Task: estimate the r²SCAN result for Rh4ScGe2 [Pnma, No. 62].
Answer: calculated band gap 0.00 eV

Q: What does HSE give for CaLaIrCu [Amm2]?
A: The transverse acoustic velocity v_T in polycrystalline form is 1.936 km s⁻¹ and the Θ_D (elastic) is 223.9 K.

Q: What does r²SCAN give for Ga4CaBaO8 [Imm2, No. 44] (at 600 K)?
A: The phonon frequency below which 50% of the heat is carried is 49 cm-1 and the phonon frequency below which 90% of the heat is carried is 244 cm-1.

In the lab, N2 (Pa-3) shows an optical gap of 8.5 eV (film, 6 K, VUV absorption).
Task: estimate the GLLB-SC result for N [C2/c, No. 15] (at 4 GPa).
Answer: calculated band gap 10.41 eV

Task: estimate the r2SCAN+rVV10 with HSE06 band edges result for the Fm-3m CaSe (100)/I-42d AgInSe2 (101) interface.
Answer: ΔE_v (CaSe relative to AgInSe2) -0.09 eV and ΔE_c (CaSe relative to AgInSe2) 1.87 eV

Task: estimate the r2SCAN+U result for ZnFeP2O7 [P-1].
Answer: Néel temperature T_N 2.5 K, magnetic ordering temperature in the mean-field approximation 9.6 K and paramagnetic Curie temperature θ_p -13 K

Task: estimate the r²SCAN result for Zn incorporated on Ge or Si sites at the boundary between the Si0.5Ge0.5 layer and the underlying Si(111) (1.95×10¹⁴ per cm²) (remark: the alloy is an ordered stand-in).
Answer: segregation energy from bulk Si -0.45 eV, dopant energy at the interface relative to that in bulk Si0.5Ge0.5 0.05 eV and E(impurity in Si0.5Ge0.5) − E(impurity in Si) -0.50 eV

Task: estimate the r2SCAN+U+rVV10 result for NiAgBr4 [P2/m, No. 10].
Answer: ρ × λ (worst axis) 73.5 ×10⁻¹⁶ Ω m² and charge-current spin polarization P_j -99 %

Q: What does r2SCAN+rVV10 give for WPdK2S4 [Fddd, No. 70]?
A: The formation energy relative to the convex hull is 40 meV/atom, the atomization energy per atom is 4.36 eV per atom, the density is 4.05 g/cc and the formation energy per atom including spin-orbit coupling is -0.973 eV per atom.

Q: What does r2SCAN+rVV10 and r2SCAN give for K3SbS4 [Cmc2_1, No. 36]?
A: The maximum e_33 over all directions is 0.45 C m⁻², the hydrostatic charge coefficient d_h (absolute value) is 1.8 pC/N and the highest thickness coupling coefficient k_t² is 11.3 %.

Task: estimate the HSE06+BSE result for CsHS [P2_1/m, No. 11] (on the lattice of CsHSe).
Answer: binding energy of the lowest Q = 0 exciton 1.231 eV, E_X (lowest bright state) 2.814 eV and index of refraction at 589 nm (excitons included) 1.891

Task: estimate the r²SCAN result for In7Ir2Y [I4/mmm, No. 139].
Answer: bulk modulus B 88 GPa

Q: What does r2SCAN with HSE06 band edges give for a Ga-on-Si antisite defect (GaSi) in GaAgSiS4 [I-4, No. 82] (in the growth that favours it most) (remark: further charges may be stable)?
A: The formation energy at the VBM for charge state +1 is 1.32 eV, the formation energy at the VBM for charge state 0 is 1.00 eV and the formation energy at the VBM for charge state -1 is 1.70 eV.

Q: What does r2SCAN with HSE06 band edges give for Ta5Si3/GaAs (100) (remark: this method failed its lab check)?
A: The barrier height Φ_Bn is 0.25 eV and the barrier height Φ_Bp is 0.98 eV.

Q: What does GGA-PBEsol give for HgBe4S5 [R3m, No. 160]?
A: The lowest zone-centre optic mode frequency (negative when imaginary) is 32.92 cm-1.

Measurements on NiSi (Pnma) find a volume of 12.15 Å³/atom (diffraction).
Task: estimate the r2SCAN+rVV10 result for orthorhombic NiSi [Pnma, No. 62].
Answer: volume 11.8 Å³/atom